compound & symmetry & system & functional & result & lab value \\
\hline
orthorhombic Sb$_3$PoO$_9$ & Cmcm & - & r²SCAN & volume 13.1 Å³/atom & - \\
tetragonal ordered PbSe$_{0.5}$S$_{0.5}$ & P4/mmm & (1+1) SL & HSE & calculated band gap 0.73 eV & PbSe0.5S0.5 (alloy, Fm-3m): band gap 0.33 eV (300 K) \\
VW2Cr & P4/mmm & - & r²SCAN & plasma frequency 6.34 eV; rms Fermi velocity 6.83 ×10⁵ m/s; resistivity times mean free path 9.22 ×10⁻¹⁶ Ω m²; lowest plasma frequency 6.33 eV; highest plasma frequency 6.34 eV; resistivity times mean free path along best axis 9.19 ×10⁻¹⁶ Ω m² & - \\
tetragonal Ca$_2$Ni$_4$Ga$_3$Si & P$\bar{4}$m2 & - & r²SCAN & density 5.72 g/cm³ & - \\